In the gas phase, lithium has an atomic electron affinity of 60 kJ/mol as a free atom.

Tellurium has an atomic electron affinity of 190 kJ/mol.